First-principles data

At the r2SCAN meta-GGA level, N on the C site (NC) in AuNb₄SiC₂ (P6̄m2, no. 187) (on 1 of 8 sublattice sites) shows an a of 3.225 Å, a length of lattice vector c of 12.86 Å, a mean dopant-site bond length (CN = 6) of 2.200 Å and a relative change in mean atomic volume of -0.189 %. According to BLYP, GdCd4O(BO3)3 (Cm) has an a of 8.143 Å, a unit-cell parameter b of 16.239 Å, a length of lattice vector c of 3.585 Å and a beta of 100.88 degrees. At the r2SCAN meta-GGA level, CrMoV₂N₄ (P6̄m2, no. 187) shows an a of 2.768 Å, a length of lattice vector c of 10.62 Å, a crystallographic density Dx of 7.208 g/cm³ and a mean nearest-neighbour distance of 2.067 Å. At the r2SCAN meta-GGA level, VMgO₃ (Cmcm, no. 63) shows an a of 5.247 Å, a unit-cell parameter b of 10.11 Å, a length of lattice vector c of 5.225 Å, a crystallographic density Dx of 2.953 g/cm³, a mean nearest-neighbour distance of 1.827 Å and a minimum distance from O to its nearest neighbors of 1.657 Å. At the r2SCAN meta-GGA level, orthorhombic OsB₂ (Pmmn, no. 59) (at p = 6 GPa) shows an a of 2.857 Å, a unit-cell parameter b of 4.657 Å, a length of lattice vector c of 4.054 Å, a crystallographic density Dx of 13.05 g/cm³, a mean nearest-neighbour distance of 1.926 Å and a minimum distance from B to its nearest neighbors of 1.809 Å. When OsB2 (Pmmn) at ambient pressure is measured, the density is 12.828 g/cm³ (X-ray). When OsB2 (orthorhombic, Pmmn) is measured, a = 4.685, b = 2.873, c = 4.077 Å (powder XRD, on the paper's own axes). At the HSE06 hybrid DFT level, ordered Zn₂S₀.₅Se₀.₅Po (I4̄2m, no. 121) (under uniaxial strain of +2% in the [110] direction) shows an a of 6.015 Å, a length of lattice vector c of 11.77 Å, a crystallographic density Dx of 6.165 g/cm³, a mean nearest-neighbour distance of 2.501 Å, a minimum distance from Se to its nearest neighbors of 2.535 Å and a distance from Se to its farthest first-shell neighbor of 2.557 Å. According to r2SCAN meta-GGA, Ge substituting for Si (site 1 of 2) in CaLaAgSi3 (Fmmm) (1 in 12) has an a of 8.351 Å, a unit-cell parameter b of 8.781 Å, a length of lattice vector c of 14.52 Å, a mean dopant-site bond length (CN = 3) of 2.441 Å and a relative change in mean atomic volume of 0.489 %. According to r2SCAN meta-GGA, CoIrNb (P6₃/mmc, no. 194) (at p = 8 GPa) has an a of 4.196 Å, a length of lattice vector c of 5.293 Å, a crystallographic density Dx of 14.16 g/cm³, a mean nearest-neighbour distance of 2.497 Å, a minimum distance from Co to its nearest neighbors of 2.422 Å and a distance from Co to its farthest first-shell neighbor of 2.760 Å. According to optB88-vdW, PrPt (Pnma) has an a of 7.400 Å, a unit-cell parameter b of 4.633 Å and a length of lattice vector c of 5.772 Å. According to r2SCAN meta-GGA, InScYN₃ (Imm2, no. 44) (-1.5% (001) biaxial strain) has an a of 3.277 Å, a unit-cell parameter b of 4.657 Å, a length of lattice vector c of 9.981 Å, a crystallographic density Dx of 6.338 g/cm³, a mean nearest-neighbour distance of 2.288 Å and a minimum distance from Y to its nearest neighbors of 2.332 Å. According to DFT (PBEsol), Pd₃CaSr₂Si₆ (C2/m, no. 12) has an a of 7.001 Å, a unit-cell parameter b of 12.46 Å, a length of lattice vector c of 5.949 Å, a crystallographic density Dx of 4.931 g/cm³, a mean nearest-neighbour distance of 2.619 Å and a lattice parameter β (conventional cell) of 114.2 degrees. At the PBE+D3 level, Ni₃TeO₆ (R3, no. 146) (remark: D3 may have made this false) shows an a of 5.118 Å and a length of lattice vector c of 13.838 Å. In experiments on Ni3TeO6 (R3), a = 5.106, c = 13.762 Å (295 K, X-ray powder diffraction).